Computed values

Q: What does DFT-PBEsol give for beta-cristobalite SiO₂ [#122] (remark: without LO-TO splitting)?
A: The highest optical phonon frequency at Γ is 1110 1/cm.
Experiment gives SiO2 (P42/mnm) a highest zone-centre phonon of 966.2 cm⁻¹ (Raman).

Task: estimate the r²SCAN+rVV10 result for the yttrium boride YB₆ [#221] (remark: doubtful: it includes the strain energy of another functional's geometry).
Answer: heat of formation -0.47 eV atom⁻¹

Q: What does DFT-HSE06 give for the thallium titanium sulfide Tl₂TiS₃ [#63]?
A: The calculated Eg^dir is 1.84 eV.

Q: What does DFT-r2SCAN give for KLi₆AsSe₂ [#166]?
A: The average volume per atom is 18.2 Å³ per atom.

Task: estimate the r²SCAN+rVV10 result for BiNbSiO₆ [#149].
Answer: calculated density 6.55 g/cm³ and energy of cohesion 5.95 eV atom⁻¹

Q: What does DFT-PBE give for the vanadium nickel phosphide V₂NiP [#82]?
A: The calculated density is 6.46 g/cm³, the energy relative to the most stable decomposition products is 83 meV atom⁻¹, the energy of cohesion is 5.34 eV atom⁻¹ and the DOS at EF is 1.27 per eV per atom.

Q: What does DFT-r2SCAN give for the Ta-Co compound Ta₂Co [#140]?
A: The average volume per atom is 15.3 Å³ per atom.
Experiment gives it a volume of 15.49 Å³/atom (diffraction).

Task: estimate the r²SCAN+rVV10 result for (NH4)2CoCl6 [I4/m].
Answer: average volume per atom 13.0 Å³ per atom

Task: estimate the r²SCAN+U result for Na₂MnSiO₄ [#7].
Answer: maximum magnetic moment on an individual atom 4.04 Bohr magnetons, magnetisation μ0M 0.00 T and energy advantage of parallel spin alignment over the best alternative arrangement -1 meV per magnetic atom

Q: What does PET-OMAD-S (machine-learned potential) give for the titanium molybdenum carbide TiMoC [#119]?
A: The shear modulus (VRH average) is 81.47 GPa, the E_VRH is 212.5 GPa, the C11 is 415.8 GPa, the C12 is 127.0 GPa, the C13 is 124.2 GPa and the C33 is 181.4 GPa.

Task: estimate the PET-OMAD-S+D3(BJ) (machine-learned potential) result for a sheet of bismuth gallium tantalum selenide BiGaTa₂Se₈ [#3] (1 layer).
Answer: energy of cleavage 0.70 J m-2

Q: What does DFT-r2SCAN give for SrBeSiO₄ [#82]?
A: The average volume per atom is 12.5 Å³ per atom.

Q: What does DFT-r2SCAN give for CsBr [Fm-3m] (on the lattice of CsCl)?
A: The calculated minimum direct band gap is 5.259 eV.
Measurements on unstrained CsBr (Pm-3m) find a band gap of 7.3 eV.

Task: estimate the MACE-MPA-0 (machine-learned potential) result for PbGaGeH [#156].
Answer: average volume per atom 20.2 Å³ per atom

Task: estimate the DFT-PBEsol result for B2 W₀.₅Mo₀.₅.
Answer: bulk resistivity at room temperature 5.8 uOhm cm

Task: estimate the MACE-MPA-0 (machine-learned potential) result for rutile GeO2 [P42/mnm] (started as Pnnm).
Answer: energy relative to the rutile phase 0.000 meV atom⁻¹

Q: What does r²SCAN+rVV10 give for the potassium sodium phosphide K₂NaP [#216]?
A: The heat of formation is -0.37 eV atom⁻¹.

Q: What does r²SCAN+rVV10 give for 2H-WSe₂ [#194]?
A: The calculated density is 9.15 g/cm³, the energy relative to the most stable decomposition products is -614 meV atom⁻¹ and the energy of cohesion is 5.21 eV atom⁻¹.
In the lab, it shows a density of 9 g/cm³ (hexagonal) and a cohesive energy of 5.13 eV per atom (heats of formation).

Task: estimate the PET-OMat-S (machine-learned potential) result for NiAgCu4Al2 [R3m].
Answer: lowest optical-branch frequency at the BZ center (negative for an imaginary mode) 67.74 1/cm

Q: What does DFT-PBE give for PrSCl [#14]?
A: The average volume per atom is 28.4 Å³ per atom.

Task: estimate the DFT-HSE06 result for the bismuth zirconium molybdenum oxide Bi₂ZrMoO₈ [#5].
Answer: calculated band gap 2.56 eV

Q: What does DFT-r2SCAN give for KIO3 [I-42m]?
A: The heat of formation is -0.99 eV atom⁻¹.
Measurements on KIO3 (P1) find a formation enthalpy of -501.4 kJ/mol (298 K).

Task: estimate the DFT-PBEsol result for cubic BaF2 [Fm-3m] (-1.2% uniaxial strain along [001]).
Answer: lowest optical-branch frequency at the BZ center (negative for an imaginary mode) 185.2 1/cm, average κL at 300 K 7.128 W/m·K, phonon thermal conductivity perpendicular to the c-axis at 300 K 7.171 W/m·K, κL along the c axis at 300 K 7.041 W/m·K and average lattice thermal conductivity of the isotopically pure crystal at 300 K 7.146 W/m·K
In experiments on unstrained BaF2 (Fm-3m), the thermal conductivity is 11.7 W/(m K). In experiments on unstrained BaF2 (cubic, Fm-3m), the thermal conductivity is 11.7 W/(m K) (286 K). In experiments on unstrained BaF2 (fluorite, Fm-3m), the thermal conductivity is 12 W/(m K) (300 K).

Task: estimate the r²SCAN+rVV10 result for CuAu-ordered GaAlN2 [P-4m2] (-1% biaxial strain in the (001) plane).
Answer: average volume per atom 10.8 Å³ per atom